formula  space group  system  functional  result  measured
Cs2W3O9(TeO3)  P63  -  r2SCANh  length of lattice vector a 7.319 Å; cell length c 12.551 Å  a = 7.328, c = 12.408 Å (296 K, diffraction)
dimorphite (As4S3)  -  -  PBE+D3  length of lattice vector a 8.850 Å; b 7.786 Å; cell length c 10.050 Å  a = 9.12, b = 7.99, c = 10.1 Å (diffraction, on the paper's own axes)
ThOSe  No. 129  -  DFT (r2SCAN)  length of lattice vector a 4.039 Å; cell length c 7.076 Å  a = 4.038, c = 7.03 Å (PbFCl type)
Ca3PdAg2  No. 123  -  DFT (r2SCAN)  length of lattice vector a 3.629 Å; cell length c 10.85 Å; ρ 5.138 g/cm³; avg. NN distance rNN 3.121 Å  -
AgNi2AlO4  No. 121  biaxial ε∥ = +2.4%, (110) plane  DFT (r2SCAN)  length of lattice vector a 4.860 Å; cell length c 7.985 Å; ρ 5.578 g/cm³; avg. NN distance rNN 1.878 Å; shortest center-to-vertex distance in the Ag coordination polyhedron 2.300 Å; longest Ag–neighbour distance in the first coordination sphere 2.345 Å  -
chalcopyrite ZnSnAs2  I-42d  -  PBE0  length of lattice vector a 5.878 Å; cell length c 11.771 Å  a = 5.851, c = 11.704 Å (chalcopyrite, 298 K)
layered LiCrO2  No. 166  FM ordering  DFT (PBEsol)  length of lattice vector a 2.914 Å; cell length c 14.18 Å; ρ 4.345 g/cm³; avg. NN distance rNN 2.023 Å  LiCrO2 (CsCl2I type, R-3m): a = 2.905, c = 14.44 Å
SnSi3Ge6  Cm  at 8 GPa  hybrid DFT (HSE06)  length of lattice vector a 20.31 Å; b 3.908 Å; cell length c 5.534 Å; ρ 5.017 g/cm³; avg. NN distance rNN 2.353 Å; shortest center-to-vertex distance in the Si coordination polyhedron 2.333 Å  -
Ni2TiAl  No. 225  -  PBE0  length of lattice vector a 5.843 Å  a = 5.872 Å (Cu2MnAl type)
Rb2KAs  No. 194  biaxial ε∥ = +1%, (0001) plane  hybrid DFT (HSE06)  length of lattice vector a 5.965 Å; cell length c 10.85 Å; ρ 2.831 g/cm³; avg. NN distance rNN 3.520 Å; shortest center-to-vertex distance in the Rb coordination polyhedron 3.596 Å; longest Rb–neighbour distance in the first coordination sphere 3.899 Å  -
Ga3AlAs2Sb2  No. 160  -  DFT (PBEsol)  length of lattice vector a 4.179 Å; cell length c 40.85 Å; ρ 5.076 g/cm³; avg. NN distance rNN 2.519 Å; shortest center-to-vertex distance in the Ga coordination polyhedron 2.460 Å; longest Ga–neighbour distance in the first coordination sphere 2.651 Å  -
Hf5C4N  -  (100) film, about 11 Å thick ({310} on the underlying cubic axes)  DFT (PBEsol)  length of lattice vector a 4.586 Å; b 7.257 Å; avg. NN distance rNN 2.202 Å; thickness between the outermost atoms 10.11 Å  -
BiTaO4  P-1  -  hybrid DFT (HSE06)  length of lattice vector a 5.588 Å; b 7.708 Å; cell length c 7.811 Å  a = 5.588 Å (neutron powder diffraction, on the paper's own axes)
Zr2IrGa3  R-3m  -  DFT (r2SCAN)  length of lattice vector a 5.235 Å; cell length c 12.69 Å; ρ 9.658 g/cm³; avg. NN distance rNN 2.734 Å; average distance from Zr to its 16 nearest neighbors 3.093 Å  -
Ba3MgO  No. 221  S(O) defect, 1 of 8 replaced  DFT (r2SCAN)  length of lattice vector a 5.672 Å; average distance from the impurity site to the 6 nearest atoms 3.068 Å; volume change per atom 4.466 %  -
olivine-type LiMgPO4  -  -  hybrid DFT (HSE06)  length of lattice vector a 10.145 Å; b 5.903 Å; cell length c 4.681 Å  a = 10.147, b = 5.909, c = 4.692 Å (diffraction, on the paper's own axes)